{"formula": "CaGe2Se4Sr", "sg": "P2/m, #10", "case": "+2.4% biaxial strain in the (001) plane, other dimensions held", "xc": "r²SCAN", "lowest zone-center optical phonon frequency (negative if imaginary) [cm^-1]": -77.81, "mean electronic dielectric constant ε∞": 9.129, "long-wavelength index of refraction (isotropic average)": 3.021}
{"formula": "Si(S0.25Se0.75)2", "sg": "Ibam, #72", "case": "randomly mixed alloy", "xc": "HSE", "band gap from the valence band maximum to the conduction band edge near k = (0, 1, 0.17) [eV]": 2.91}
{"formula": "Mn2W", "sg": "C2/m, #12", "xc": "SevenNet-l3i5 (machine-learned potential)", "lowest zone-center optical phonon frequency (negative if imaginary) [cm^-1]": 86.82}
{"formula": "Ag2FeO8RbV2", "sg": "P-3, #147", "case": "at 300 K", "xc": "r²SCAN+U", "cubic anharmonic force as a percentage of the harmonic force at classical thermal displacements": 17, "percentage share of four-phonon interactions in the scattering of heat-conducting phonons": 22, "100 × κC/(κP + κC)": 19}
{"formula": "(11-3) CaLa2O6Ti surface", "sg": "P21/c, #14", "xc": "r²SCAN", "surface ionization potential [eV]": 5.7}
{"formula": "zinc carbodiimide", "sg": "I-42d, #122", "case": "Mg_Zn defect, in equilibrium with the phases into which the crystal would decompose", "xc": "r²SCAN with HSE06 band edges", "remark": "further charges may be stable", "formation energy in the +2 charge state with the Fermi level at the valence band maximum [eV]": 1.10, "formation energy in the +1 charge state with the Fermi level at the valence band maximum [eV]": 0.12, "formation energy in the 0 charge state with the Fermi level at the valence band maximum [eV]": 0.34}
{"formula": "sodalite-type Al6Ca4O12Te", "case": "p-type carriers", "xc": "r²SCAN + spin-orbit coupling", "remark": "The holes are so heavy that they may hop rather than move in bands, which the calculation assumes", "(S²σ/τ)_max at T = 300 K [×10¹⁰ W/(m K² s)]": 3.9, "(S²σ/τ)_max at T = 600 K [×10¹⁰ W/(m K² s)]": 2.5, "(S²σ/τ)_max at T = 900 K [×10¹⁰ W/(m K² s)]": 1.8}
{"formula": "Cu6Zn3Sn3Se4S8", "sg": "Cm", "case": "Sb on Sn's site, site 2a at 0.0 0 0.51", "xc": "r²SCAN with HSE06 band edges", "no. of unpaired e⁻ (charge +1)": 0.00, "no. of unpaired e⁻ (charge 0)": 1}
{"formula": "diiron nickel tetraoxide", "sg": "C2/m, #12", "xc": "r²SCAN+U", "calculated minimum direct energy gap [eV]": 1.91}
{"formula": "Y3Ni6Sn5", "sg": "Immm", "xc": "r²SCAN", "interband contribution to ε2 at 0.5 eV": 56, "interband contribution to ε2 at 0.75 eV": 41, "interband contribution to ε2 at 1 eV": 32, "interband contribution to ε2 at 1.25 eV": 26, "interband contribution to ε2 at 1.5 eV": 18, "interband contribution to ε2 at 2 eV": 13}
{"formula": "NiSi3Zr2", "sg": "Fmmm, #69", "xc": "GGA-PBEsol", "E_f [eV atom⁻¹]": -0.9}
{"formula": "B2 IrLu", "sg": "Pm-3m, #221", "expt.": "formation enthalpy = -171 kJ/mol (298 K, high temperature calorimetry)", "xc": "PET-OMATPES (a learned potential that was trained on r²SCAN), at its own relaxed structure and not DFT's", "E_f [eV atom⁻¹]": -1.1}
{"formula": "GaPdSr", "sg": "P-6m2, #187", "xc": "r²SCAN", "4d-projected local density of states at the Fermi level per eV per strontium atom": 0.49, "4d-projected local density of states at the Fermi level per eV per palladium atom": 0.28, "4s-projected local density of states at the Fermi level per eV per gallium atom": 0.062, "4p-projected local density of states at the Fermi level per eV per gallium atom": 1.09}
{"formula": "(110) AgSn surface", "sg": "I4/m, #87", "case": "15.0 Å film", "xc": "HSE12s", "calculated energy gap [eV]": 0.0}
{"formula": "As2CuHo", "sg": "P4/nmm, #129", "xc": "r²SCAN", "E_f [eV atom⁻¹]": -0.9}
{"formula": "glassy Si0.78Al0.22O0.52N0.92", "xc": "r²SCAN", "remark": "a learned potential made the glass", "low-frequency dielectric constant": 7.813}
{"formula": "film of InGaSb2(100) [zincblende (110)] on PbSe(100)", "xc": "r²SCAN+rVV10", "interface separation energy [J m⁻²]": 0.50, "shortest distance across the interface [Å]": 2.77}
{"formula": "C14H24N2O16S2", "sg": "P-1, #2", "xc": "HSE", "calculated minimum direct energy gap [eV]": 4.26, "calculated band gap with SOC [eV]": 4.20}
{"formula": "BaBi2O4", "sg": "R-3m, #166", "xc": "HSE06+D3", "length of lattice vector a [Å]": 4.010, "c-axis lattice parameter [Å]": 31.00, "D_calc [g/cc]": 7.147, "⟨dNN⟩ [Å]": 2.188}
{"formula": "BaCu2Ga", "sg": "R-3m", "xc": "DFT-LDA", "average volume per atom [Å³/atom]": 21}
{"formula": "zinc fluorogermanate", "sg": "P-31c, #163", "case": "at 600 K", "xc": "r²SCAN", "lattice heat conductivity [W m-1 K-1]": 2.6, "κL (isotopically pure) [W m-1 K-1]": 2.6, "phonon thermal conductivity for a grain size of 100 nm [W m-1 K-1]": 2.2, "lattice heat diffusivity [mm²/s]": 0.75, "isochoric heat capacity per unit volume [MJ/(m³ K)]": 3.40, "anharmonic linewidth/frequency (heat-capacity-weighted, %)": 5.6}
{"formula": "zinc-blende boron monophosphide", "sg": "F-43m, #216", "case": "Si_B defect, in the growth that favours it most", "xc": "r²SCAN with HSE06 band edges", "remark": "further charges may be stable", "formation energy in the +1 charge state with the Fermi level at the valence band maximum [eV]": 0.39, "formation energy in the 0 charge state with the Fermi level at the valence band maximum [eV]": 2.30}
{"formula": "K2NiF4-type calcium orthosilicate", "sg": "I4/mmm, #139", "xc": "r²SCAN", "εs": 15}
{"formula": "manganese(II) aluminate spinel", "expt.": "shear modulus = 88.7 GPa (single crystal, Brillouin scattering), density = 4.04 g/cm³ (spinel, X-ray density), bulk modulus = 200 GPa (single crystal, Brillouin scattering)", "xc": "r²SCAN+U", "G-modulus [GPa]": 84.2, "elastic modulus (E) [GPa]": 221, "Poisson's coefficient ν": 0.31, "D_calc [g/cc]": 4.15, "bulk modulus (K) [GPa]": 199, "universal anisotropy": 0.62}
{"formula": "Sr4InGa2", "sg": "R-3m", "xc": "r²SCAN", "average net Bader charge per Sr atom [e]": 1.23, "average net Bader charge per In atom [e]": -1.11, "average net Bader charge per Ga atom [e]": -1.90}
{"formula": "germanium(II) sulfide", "sg": "Cmcm, #63", "case": "scheme: MBD-FI, parts: layers", "xc": "HSE06+MBD-FI (on r²SCAN+rVV10's structures)", "HSE06 exfoliation energy per unit area with many-body dispersion (MBD-FI) [meV/Å^2]": 28.4}
{"formula": "Ba2N8Si5", "sg": "Pmn21, #31", "case": "V_N defect, site 2a at 0 0.8 0.84", "xc": "r²SCAN with HSE06 band edges", "charge-state transition level (1+/2+) referenced to the VBM [eV]": 0.58, "charge-state transition level (1+/2+) under the CBM [eV]": 3.55, "charge-state transition level (0/1+) referenced to the VBM [eV]": 3.08, "charge-state transition level (0/1+) under the CBM [eV]": 1.04, "charge-state transition level (1-/0) referenced to the VBM [eV]": 3.49, "charge-state transition level (1-/0) under the CBM [eV]": 0.64}
{"formula": "Mo2O9PrSb", "sg": "C2/c, #15", "xc": "r²SCAN shifted to the HSE06 gap", "nb(589 nm)": 2.04, "refractive index at 589 nm at 60° to the c axis": 2.05, "index of refraction at 589 nm along a principal axis tilted 26° from a": 2.08}
{"formula": "film of GeS(100) on BeO(10-10)", "xc": "r²SCAN+rVV10", "interface separation energy [J m⁻²]": 0.46, "shortest distance across the interface [Å]": 2.80, "potential step due to the interface dipole [eV]": 0.53}
{"formula": "La2NpRb3Te6", "sg": "C2/m, #12", "xc": "r²SCAN+rVV10", "energy above the convex hull [meV atom⁻¹]": 1, "atomization energy per atom [eV atom⁻¹]": 4.21, "D_calc [g/cc]": 5.33, "energy of formation including the spin-orbit interaction [eV atom⁻¹]": -1.601}
{"formula": "CuIrNSr2", "sg": "P4/mmm, #123", "xc": "r²SCAN", "B0 [GPa]": 75}
{"formula": "GdO4Sr2", "sg": "Pbam, #55", "case": "at 600 K", "xc": "r²SCAN", "upper cut-off frequency enclosing 50% of the integrated spectral thermal conductivity κ(ω) for 100 nm grains [cm^-1]": 74, "upper cut-off frequency enclosing 90% of the integrated spectral thermal conductivity κ(ω) for 100 nm grains [cm^-1]": 180}